Simulation summary

Crystal & Space group & System & Theory & Mean atomic volume [Å3/atom] & measured \\
\hline
Ba$_{4}$O$_{3}$ & R$\bar{3}$m & - & r2SCAN+rVV10 & 25.8 & - \\
La2Ag4Zn3In & Amm2 & - & GGA-PBEsol & 21.2 & - \\
TiSnTaS$_{6}$ & P3m1 & under uniaxial strain of -1% in the [11$\bar{2}$0] direction & optB88-vdW & 20.8 & - \\
CdSnGeO$_{5}$ & C2/c & - & GGA-PBEsol & 12.8 & - \\
NaInNpCl$_{6}$ & P$\bar{3}$1c & - & r2SCAN+U & 32.2 & - \\
ordered CdSe$_{0.2}$Te$_{0.8}$ & Imm2 & - & PET-OMat-S (machine-learned potential) & 35.0 & - \\
Cs$_{3}$Pa$_{2}$O$_{5}$F$_{2}$ & I4/mmm & - & r²SCAN & 20.1 & - \\
BaIn$_{2}$Ge$_{2}$As$_{2}$ & R3m & - & r2SCAN+rVV10 & 27.9 & - \\
Ba$_{4}$SeSH$_{4}$ & Cmmm & - & PET-OMat-S+D3(BJ) (machine-learned potential) & 23.2 & - \\
ordered Hf$_{0.5}$Ti$_{0.5}$Cu$_{2}$ & Cmmm & - & r²SCAN & 14.1 & - \\
Y$_{2}$O$_{3}$ & R$\bar{3}$ & nonmagnetic calculation & r2SCAN+U & 15.0 & Y2O3 (Ia-3): volume 14.90 Å³/atom (295 K, diffraction) \\
Pb6CdSnS8 & P2/m & - & SevenNet-0 (machine-learned potential) & 26.0 & - \\
RuC$_{16}$S$_{7}$F$_{48}$ & Cm & - & r2SCAN+rVV10 & 13.2 & - \\
lacunar spinel Nb$_{4}$GaS$_{8}$ & - & under an applied pressure of 8 GPa & TM & 17.7 & Nb4GaS8 (F-43m) at ambient pressure: volume 19.15 Å³/atom (50 K, diffraction) \\
ordered Rb$_{0.5}$K$_{0.5}$HSO$_{3}$ & P1 & under uniaxial strain of -1.5% in the [001] direction & GGA-PBEsol & 14.0 & - \\
SbTe$_{2}$ & C2/m & nonmagnetic calculation & r2SCAN+rVV10 & 33.1 & - \\
MgGa & R-3m & - & LDA & 18.9 & MgGa (I41/a): volume 19.16 Å³/atom (diffraction) \\
Sr$_{6}$N$_{3}$Br$_{2}$F & P$\bar{3}$m1 & - & r²SCAN & 22.6 & - \\
LiGa$_{6}$As$_{9}$ & F$\bar{4}$3m & - & r²SCAN & 22.9 & - \\
PH4Br & P4/nmm & - & r2SCAN+D3(BJ) & 12.6 & - \\
Sb1 Si1 Te3 & R-3, #148 & - & r2SCAN+rVV10 & 32.4 & - \\
C$_{13}$H$_{17}$FO$_{3}$S & P2$_{1}$ & - & r2SCAN+rVV10 & 8.9 & - \\
Zn4Cd2Te5Se & Cm & - & r²SCAN & 29.7 & - \\
ordered Rb$_{0.75}$K$_{0.25}$I & Cmmm & - & PET-MAD-S 1.6 (machine-learned potential) & 49.0 & - \\